First-principles data

When MgCdS2 [Pmn21, no. 31] is calculated with r²SCAN+rVV10, the density ρ is 3.52 g/cm³, the ΔE vs. competing phases is 31 meV/atom and the cohesive energy of the solid is 3.54 eV per atom.

We ran DFT (r2SCAN) on orthorhombic perovskite strontium plumbate and found that its density ρ is 7.714 g/cm³, its ⟨dNN⟩ is 2.241 Å, its cell length a is 6.013 Å, its lattice parameter b is 8.356 Å, its lattice parameter c is 5.875 Å and its mean bond length at the Pb site for 6-fold coordination is 2.179 Å. In experiments on SrPbO3 (Pnma), the density is 7.79 g/cm³ (orthorhombic distorted perovskite) and a = 5.951 Å (powder X-ray diffraction, on the paper's own axes).

When FePdAl2 [P4/mmm, no. 123] is calculated with DFT (r2SCAN), the density ρ is 6.91 g/cm³, the ΔE vs. competing phases is 10 meV/atom, the cohesive energy of the solid is 4.57 eV per atom and the total density of states (TDOS) at EF is 0.25 per eV per atom.

We ran r²SCAN+rVV10 on melt-quenched amorphous AlHfLaSiOxNy (Al:Hf:La:Si = 68:11:11:10, O:N = 83:17) (remark: a learned potential made the glass) and found that its density ρ is 4.411 g/cm³, its tensile modulus is 136 GPa, its mean cationic coordination number ⟨CN⟩ is 4.78, its average bond length d_avg is 1.959 Å and its formation energy per atom is -2.96 eV per atom.

We ran hybrid DFT (HSE06) on BeCd2SeTe2 [Imm2] and found that its density ρ is 5.566 g/cm³, its ⟨dNN⟩ is 2.496 Å, its cell length a is 4.228 Å, its lattice parameter b is 13.02 Å, its lattice parameter c is 6.156 Å and its mean distance d_avg of the 4 nearest atoms from the Cd site is 2.775 Å.

We ran DFT-PBEsol on Heusler-type trimanganese silicide (+0.5% biaxial strain in the (001) plane) (remark: doubtful) and found that its density ρ is 7.399 g/cm³, its ⟨dNN⟩ is 2.414 Å, its shortest Mn nearest-neighbour distance is 2.414 Å, its longest Mn bond length in the first coordination shell is 2.414 Å and its lattice strain perpendicular to the (001) planes is -0.552 %. In experiments on unstrained Mn3Si (Fm-3m), the density is 6.72 g/cm³.

When InIrO4 [P2/c, no. 13] is calculated with DFT (r2SCAN), the density ρ is 8.72 g/cm³.

We ran DFT (r2SCAN) on YRu2Si2 [I4/mmm] and found that its density ρ is 6.97 g/cm³, its ΔE vs. competing phases is -172 meV/atom, its cohesive energy of the solid is 6.18 eV per atom and its total density of states (TDOS) at EF is 0.42 per eV per atom.